CaSnO$_{3}$ (R-3) by PBEsol+U (remark: doubtful) -> hole effective mass (harmonic mean over directions) 2.190 m₀
MgHfO3 (P4mm), on the lattice of MgTiO3 by PBE+D3(BJ) (remark: doubtful) -> hole effective mass (harmonic mean over directions) 1.472 m₀
α-NaFeO2-type NaInO2 (R-3m), on the lattice of CuInO2 by GGA-PBE (remark: doubtful) -> hole effective mass (harmonic mean over directions) 1.748 m₀
K$_{3}$BrO (Pm-3m), in the K$_{3}$AuO lattice by GGA-PBEsol -> hole effective mass (harmonic mean over directions) 1.180 m₀
CuCrO$_{2}$ (C2/m), +1% isotropic strain within the (001) plane by GGA-PBEsol (remark: doubtful) -> hole effective mass (harmonic mean over directions) 1.645 m₀
ZnGeN$_{2}$ (R-3m), +2.4% isotropic strain within the (0001) plane by RPBE -> hole effective mass (harmonic mean over directions) 0.669 m₀, strain energy 15.58 meV per atom, average in-plane stress (σ$_{xx}$ + σ$_{yy}$)/2 (tensile > 0) 9.922 GPa
Hf$_{2}$SnO$_{6}$ (P-3m1) by optB88-vdW -> hole effective mass (harmonic mean over directions) 0.992 m₀
zinc-blende BeTe by GGA-PBE -> hole effective mass (harmonic mean over directions) 0.284 m₀, arithmetic mean of the Voigt and Reuss shear moduli 40.82 GPa, E$_{Hill}$ 98.92 GPa, elastic stiffness constant C$_{11}$ 97.75 GPa, elastic stiffness constant C$_{12}$ 36.90 GPa; vs lab value: BeTe (F-43m): C11 = 89 GPa (film, Raman frequencies of folded acoustic phonons)
matlockite-type PbFI by GLLB-SC -> hole effective mass (harmonic mean over directions) 1.055 m₀
CsSnP (P4/nmm) by RPBE+D3 -> hole effective mass (harmonic mean over directions) 1.482 m₀
K2Te (Fm-3m), -2% biaxial strain in the (001) plane by GGA-PBE (remark: doubtful) -> hole effective mass (harmonic mean over directions) 6.189 m₀
rock-salt BaS (Fm-3m), +1% biaxial strain parallel to (001), zero out-of-plane strain by PBE+D3 -> hole effective mass (harmonic mean over directions) 0.563 m₀, strain energy 2.213 meV per atom, average in-plane stress (σ$_{xx}$ + σ$_{yy}$)/2 (tensile > 0) 1.047 GPa
HfPtSi (F-43m) by GGA-PBEsol -> hole effective mass (harmonic mean over directions) 0.425 m₀, arithmetic mean of the Voigt and Reuss shear moduli 70.26 GPa, E$_{Hill}$ 185.9 GPa, elastic stiffness constant C$_{11}$ 245.8 GPa, elastic stiffness constant C$_{12}$ 139.0 GPa
BaSrHfPbO$_{6}$ (Pmm2) by GGA-PBE (remark: doubtful) -> hole effective mass (harmonic mean over directions) 1.279 m₀
BeCdSSe (P3m1) by SCAN -> hole effective mass (harmonic mean over directions) 0.436 m₀
Al2BP3 (I-4m2), +1% uniaxial strain along [100] by r²SCAN -> hole effective mass (harmonic mean over directions) 0.347 m₀
Li$_{2}$ZrN$_{2}$ (P-3m1), -1.6% isotropic strain within the (0001) plane by GGA-PBEsol -> hole effective mass (harmonic mean over directions) 0.506 m₀, arithmetic mean of the Voigt and Reuss shear moduli 124.2 GPa, E$_{Hill}$ 291.8 GPa, elastic stiffness constant C$_{11}$ 397.6 GPa, elastic stiffness constant C$_{12}$ 85.23 GPa
Tl$_{5}$RbCl$_{5}$Br (Pmmm) by GGA-PBE (remark: doubtful) -> hole effective mass (harmonic mean over directions) 0.510 m₀
MgSiN$_{2}$ (R3m), in the MgGeN$_{2}$ lattice by PBE+D3(BJ) (remark: doubtful) -> hole effective mass (harmonic mean over directions) 0.791 m₀
AlB$_{7}$N$_{8}$ (Cmm2), -0.5% axial strain in the [100] direction by GFN1-xTB (tight binding) (remark: doubtful) -> hole effective mass (harmonic mean over directions) 1.013 m₀
zinc-blende CdTe (F-43m), +2.4% biaxial strain in the (001) plane by PW91 -> hole effective mass (harmonic mean over directions) 0.130 m₀; vs lab value: unstrained CdTe (zincblende, F-43m): hole mass = 0.66 m_e (77 K)
α-LiFeO2-type LiInO$_{2}$, +2% isotropic strain within the (001) plane by GGA-PBE (remark: doubtful) -> hole effective mass (harmonic mean over directions) 1.397 m₀
Pb$_{2}$GaNbO$_{6}$ (P4/mmm) by GGA-PBE -> hole effective mass (harmonic mean over directions) 0.463 m₀
SrMg$_{2}$N$_{2}$ (P-3m1) by GGA-PBE -> hole effective mass (harmonic mean over directions) 0.491 m₀
Cs$_{2}$AgSbCl$_{6}$ double perovskite by PW91 -> hole effective mass (harmonic mean over directions) 0.410 m₀
B1 LiF by PBEsol+D3(BJ) (remark: doubtful) -> hole effective mass (harmonic mean over directions) 2.292 m₀
SrWSe$_{4}$ (I4$_{1}$/a) by r2SCAN+rVV10 -> hole effective mass (harmonic mean over directions) 0.985 m₀
ordered HfS$_{0.5}$Se$_{1.5}$ (C2/m) by optB88-vdW -> hole effective mass (harmonic mean over directions) 0.322 m₀
AlBN$_{2}$ (Pmm2), at 3 gigapascals by r²SCAN -> hole effective mass (harmonic mean over directions) 1.266 m₀
B$_{4}$AlSbAs$_{4}$ (Cm) by GGA-PBE -> hole effective mass (harmonic mean over directions) 0.242 m₀
GeSc$_{2}$Se$_{2}$Te$_{2}$ (I-4m2), -1.2% isotropic strain within the (001) plane by r²SCAN -> hole effective mass (harmonic mean over directions) 0.190 m₀, strain energy 3.775 meV per atom, average in-plane stress (σ$_{xx}$ + σ$_{yy}$)/2 (tensile > 0) -1.909 GPa
GeC (R-3m), +2.4% [0001] uniaxial strain, lateral dimensions fixed by RPBE -> hole effective mass (harmonic mean over directions) 0.267 m₀, strain energy 7.924 meV per atom, σ (uniaxial, tension positive) 8.129 GPa